compound & symmetry & case & method & remark & result & measured \\
\hline
trigonal Pb$_2$TlS$_2$F & P3m1 & - & rev-vdW-DF2 & - & formation energy per atom -1.0 eV per atom & - \\
wurtzite beryllium monosulfide & - & - & GLLB-SC & - & hole effective mass (harmonic mean over directions) 0.621 mₑ & - \\
Sn$_3$HfS$_8$ & - & 2D sheet, -1% equibiaxial in-plane strain & PBE & - & ΔE vs. the undeformed cell 2.178 meV per atom; mean normal membrane stress (tension positive) -0.871 N/m & - \\
Co & Fm-3m & - & revPBE & - & electronic DOS in a window of about ±0.4 eV centered on the Fermi energy 1.078 states/eV per atom; spin polarisation near the Fermi level -71.97 %; maximum site-projected spin moment 1.707 μ_B & Co (cubic close-packed (fcc), nanocrystalline, Fm-3m): ordered moment 1.8 μB (film, 21.6 nm, for Co, 300 K, SQUID magnetometry) \\
tetragonal ordered In$_{0.5}$Al$_{0.5}$S & I$\bar{4}$2d & - & HSE06 & - & magnetization M 0.0 μB per atom & - \\
tetragonal RhK$_3$As & P4/nmm & wavelength: 633, thickness: 10 & PBEsol & - & minimum ħω_p over polarizations 1.79 eV; spectral width of the transparent region above the lowest plasmon frequency 0.00 eV; spectral reflectance at 633 nm 28 %; plasmonic figure of merit −ε′/ε″ at 633 nm 0.00; CIE L* 62; colour coordinate a* -5 & - \\
tetragonal TiThO$_4$ & I4$_1$/amd & - & r2SCAN & - & calculated VBM–CBM gap 4.3 eV & - \\
akimotoite (MgSiO3) & R-3 & at 9 GPa & BLYP & - & average electron effective mass 0.41 mₑ & - \\
tantalum disulphide (TaS$_2$) & - & 2D sheet, parallel-stacked bilayer, S on top of Ta & rev-vdW-DF2 & - & electronic DOS in a window of about ±0.2 eV centered on the Fermi energy 0.744 states/eV per atom & - \\
cubic NiCaCl$_3$ & Pm$\bar{3}$m & - & WC & - & electronic DOS in a window of about ±0.2 eV centered on the Fermi energy 0.284 states/eV per atom & - \\
cubic CoNiSi & F$\bar{4}$3m & - & PBEsol & - & formation energy per atom -0.2 eV per atom & - \\
trigonal Cr$_2$AgLiO$_4$ & P$\bar{3}$m1 & - & r2SCAN+U & - & cell volume per atom 10 A^3/atom & - \\
HfZrC2 & R-3m & - & PBE & - & electronic DOS in a window of about ±0.2 eV centered on the Fermi energy 0.147 states/eV per atom & - \\
tetragonal AuLaSb$_2$ & P4/nmm & wavelength: 633, thickness: 10 & PBEsol & - & chroma 3; fraction of incident solar radiation absorbed by a flat surface 42 %; visible light transmittance of a 10 nm thick film 18 %; spectral bandwidth of optical hyperbolicity 0.11 eV & - \\
LiPd3 & Cmmm & - & PBEsol & - & formation energy per atom -0.3 eV per atom & - \\
rhombohedral magnesium carbodiimide (MgCN$_2$) & R$\bar{3}$m & start: r²SCAN & G0W0@r2SCAN & - & smallest direct energy gap from single-shot GW with r²SCAN orbitals and eigenvalues 7.25 eV; smallest vertical gap minus band gap by single-shot GW on r2SCAN orbitals 0.51 eV & - \\
fluorite-type lanthanum dihydride & - & - & PBE & - & calculated VBM–CBM gap 0.0 eV & band gap 0 eV (a metal, no gap) \\
ScCr(BO3)2 & R-3 & double counting: following, kelvin: 600 & PBEsol+DMFT at 600 K & - & magnetic-ion PDOS normalized to the total DOS at the poorer DMFT gap edge (0 when the gap is absent or determined by a wide band) 73 %; mean long-time local moment on chromium in dynamical mean-field theory 3.0 μ_B & - \\
cubic calcium metal (Ca) & Pm$\bar{3}$n & - & r2SCAN & - & formation energy per atom 0.0 eV per atom & - \\
hexagonal Mg$_3$La$_2$P$_4$ & P6$_3$/mmc & - & r2SCAN & - & calculated VBM–CBM gap 0.8 eV & - \\
hexagonal NbHfN$_2$ & P$\bar{6}$m2 & - & PBEsol & - & calculated VBM–CBM gap 0.0 eV & - \\
anti-Th3P4-type Y$_4$Sb$_3$ & - & - & r2SCAN & - & cell volume per atom 28 A^3/atom & volume 26.47 Å³/atom (diffraction) \\
bcc wolfram & - & - & PBEsol & - & cell volume per atom 16 A^3/atom & volume 15.85 Å³/atom (diffraction) \\
orthorhombic zinc nitride fluoride (Zn$_2$NF) & Pna2$_1$ & - & r2SCAN+rVV10 & - & density 5.21 g/cm³; E$_{coh}$ per atom 3.27 eV per atom & - \\
monoclinic ordered Sb$_2$S$_{1.5}$Te$_{1.5}$ & C2/m & 2D sheet, 2L & PBE+D3(BJ) & - & cleavage energy 0.4 J/m² & - \\
fcc copper & - & - & PBE & - & electronic DOS in a window of about ±0.2 eV centered on the Fermi energy 0.304 states/eV per atom; average electron speed at the Fermi level 10.91 10⁵ m/s; orientationally averaged unscreened plasma frequency 8.939 eV; product of resistivity and electron mean free path, averaged over directions 6.758 10⁻¹⁶ Ω m² & plasma energy 9.3 eV (optical constants) \\
monoclinic rubidium dibromoiodate (RbIBr$_2$) & P2$_1$/m & - & r2SCAN+rVV10 & without LO-TO splitting & ω$_{max}$(Γ) 201 1/cm & - \\
In4Ga2Se5S & Cm & sheet, 2 layers & PBE+D3(BJ) & - & cleavage energy 0.3 J/m² & - \\
Hf$_2$CSn MAX phase & P6$_3$/mmc & - & WC & - & electronic DOS in a window of about ±0.2 eV centered on the Fermi energy 0.373 states/eV per atom & - \\
trigonal ordered AlP$_{0.5}$As$_{0.5}$ & P3m1 & - & PBE & - & cell volume per atom 22 A^3/atom & - \\
monoclinic sodium monosilicide (NaSi) & C2/c & treated as non-magnetic & r2SCAN & - & density 1.79 g/cm³; E$_{coh}$ per atom 2.94 eV per atom & - \\
MgCoNi2B2 & P6222 & no spin & r2SCAN & - & cell volume per atom 10 A^3/atom & - \\